Zn<sub>2</sub>Ni<sub>5</sub>V [No. 139]
functional: r2SCAN
atomic volume: 11 Å³ per atom

Mn7SbO8(AsO4) [Imma]
functional: r2SCAN+U
atomic volume: 12 Å³ per atom
experiment: volume 11.87 Å³/atom (diffraction)

niobium monoboride (NbB) [No. 141]
functional: r2SCAN
atomic volume: 11 Å³ per atom
experiment: NbB (Cmcm): volume 11.39 Å³/atom (diffraction)

Rh<sub>3</sub>SrGe<sub>2</sub> [No. 191]
functional: r2SCAN
atomic volume: 18 Å³ per atom

C<sub>20</sub>H<sub>22</sub>CdN<sub>8</sub>O<sub>6</sub> [No. 2]
functional: r2SCAN+rVV10
atomic volume: 10 Å³ per atom

NaAuCl6 [C2/m]
functional: r2SCAN+rVV10
atomic volume: 29 Å³ per atom

AlNi<sub>4</sub>Ta<sub>2</sub>Ge<sub>5</sub> [No. 139]
functional: HSE06
atomic volume: 14 Å³ per atom

WSnSrO<sub>6</sub> [No. 163]
functional: r2SCAN
atomic volume: 14 Å³ per atom

ZnGdTlS<sub>3</sub> [No. 63]
functional: r2SCAN+rVV10
atomic volume: 24 Å³ per atom

Hg<sub>3</sub>Cd<sub>4</sub>S<sub>6</sub>Se [No. 160], pressurized to 1 GPa
functional: PET-MAD-S 1.6+D3(BJ) (machine-learned potential)
atomic volume: 25 Å³ per atom

TbCoC2 [Amm2]
functional: r2SCAN
atomic volume: 12 Å³ per atom

Tb2HgO4 [C2/m]
functional: r2SCANh
atomic volume: 15 Å³ per atom

TaSc<sub>2</sub> [No. 12]
functional: r2SCAN
atomic volume: 22 Å³ per atom

Sn<sub>2</sub>Sb<sub>2</sub>Te<sub>2</sub>Se<sub>3</sub> [No. 8]
functional: MACE-MPA-0 (machine-learned potential)
atomic volume: 32 Å³ per atom

Zr3TiSe2Te6 [P2/m]
functional: rVV10
atomic volume: 29 Å³ per atom

Zn<sub>4</sub>Ni<sub>5</sub>Nb [No. 123]
functional: r2SCAN
atomic volume: 12 Å³ per atom

VRhIn<sub>2</sub>Zn<sub>2</sub>O<sub>9</sub> [No. 63]
functional: r2SCAN
atomic volume: 11 Å³ per atom

Mn<sub>2</sub>ScSi<sub>2</sub> [No. 139]
functional: MACE-MPA-0 (machine-learned potential)
atomic volume: 15 Å³ per atom

Pb<sub>3</sub>Ge<sub>2</sub>S<sub>3</sub>Se<sub>2</sub> [No. 160]
functional: r2SCAN
atomic volume: 25 Å³ per atom

HfV2SiC4 [P3m1]
functional: PBEsol
atomic volume: 12 Å³ per atom

Zn<sub>4</sub>CdMgO<sub>6</sub> [No. 156]
functional: PBEsol
atomic volume: 12 Å³ per atom

VPd12 [Im-3]
functional: r2SCAN
atomic volume: 15 Å³ per atom

Ir<sub>5</sub>FeMg<sub>2</sub>B<sub>2</sub> [No. 127]
functional: r2SCAN
atomic volume: 13 Å³ per atom

Zn<sub>2</sub>KBO<sub>3</sub>Cl<sub>2</sub> [No. 155], (0001) plane strained biaxially by -0.75%
functional: PBEsol
atomic volume: 20 Å³ per atom

In<sub>2</sub>Fe<sub>3</sub>Y<sub>12</sub> [No. 139]
functional: r2SCAN
atomic volume: 28 Å³ per atom

NiPd3Au3Al [C222]
functional: PBEsol
atomic volume: 15 Å³ per atom

SbSiTe3 [R3m]
functional: r2SCAN+rVV10
atomic volume: 29 Å³ per atom

Zr<sub>5</sub>CSb<sub>3</sub> [No. 193]
functional: r2SCAN
atomic volume: 20 Å³ per atom

Sr<sub>4</sub>As<sub>2</sub>ClBr [No. 2], pressurized to 6 GPa
functional: r2SCAN
atomic volume: 28 Å³ per atom

AgScTe2 [C2/m]
functional: HSE06
atomic volume: 29 Å³ per atom

Y2Rh2In [P4/mbm]
functional: r2SCAN
atomic volume: 21 Å³ per atom

RhTe<sub>5</sub> [No. 65]
functional: r2SCAN+rVV10
atomic volume: 29 Å³ per atom